DFT results

1. GeSi4 (space group C2/m): GW (G₀W₀@r2SCAN) theoretical bandgap 1.09 eV; vs experiment: Si0.8Ge0.2 (alloy, amorphous): optical gap = 1.62 eV (film, hydrogenated (a-Si1-xGex:H), glow discharge)
2. LuBi3O4Cl4 (space group Amm2): HSE06 theoretical bandgap 3.85 eV
3. hcp Ag (space group P63/mmc), +6.75% shear strain between [0001] and [11-20]: r2SCAN+SOC theoretical bandgap 0.00 eV; vs experiment: unstrained Ag (Fm-3m): band gap = 0 eV (a metal, no gap)
4. LiBaLaS3 (space group #62): r2SCAN+rVV10 theoretical bandgap 2.16 eV
5. La3NiCu2 (space group Pnma): r2SCAN theoretical bandgap 0.00 eV
6. Heusler MgNi2In: TM theoretical bandgap 0.00 eV
7. LaZn3Al (space group I4mm): LDA theoretical bandgap 0.00 eV
8. Cs3NaNp3S8 (space group #166): HSE06 theoretical bandgap 2.21 eV
9. AuGaTe2 (space group P3m1): HSE06 theoretical bandgap 0.00 eV
10. PdPtNi2 (space group #123), on the lattice of FePtNi2: LDA theoretical bandgap 0.00 eV
11. ZrS2 (space group #29): r2SCAN theoretical bandgap 1.26 eV; vs experiment: ZrS2 (1T, P-3m1): band gap = 1.68 eV
12. Mn2Si13C11N4 (space group Cmc21): HSE06 theoretical bandgap 3.31 eV
13. Ba3La3Cu6O14 (space group Fmm2): HSE06 theoretical bandgap 0.00 eV
14. Sr2Rh4Bi3Sb (space group #115): r2SCAN theoretical bandgap 0.00 eV
15. PbMgSc4S8 (space group F-43m): HSE06 theoretical bandgap 1.63 eV
16. Co2MnO6 (space group #64): HSE06 theoretical bandgap 2.30 eV
17. GaRuO4 (space group #14): HSE06 theoretical bandgap 1.70 eV
18. ScNbO4 (space group #15), (0 1 0)-oriented surface, 10.5 Å film: r2SCAN (remark: doubtful: the cells may differ in a second way, such as a distortion that only some of them made, so their differences needn't come from the stated change) theoretical bandgap 3.85 eV; vs experiment: bulk ScNbO4 (monoclinic wolframite-type, P2/c): band gap = 4.8 eV (powder, UV-vis diffuse reflectance)
19. MgBeZn4S6 (space group #8), +1% uniaxial strain along [100]: HSE06 theoretical bandgap 3.82 eV
20. K3La2CeO6 (space group C2/m): HSE06 theoretical bandgap 2.73 eV
21. InTi3N5 (space group #63): r2SCAN theoretical bandgap 0.32 eV
22. BaAgTiSbO6 (space group F-43m): HSE06 theoretical bandgap 3.47 eV
23. Rb2PmHoS4 (space group #10): HSE06 (remark: 4f levels left out) theoretical bandgap 3.14 eV
24. K2Sc2PuS6 (space group #12): HSE06 theoretical bandgap 1.95 eV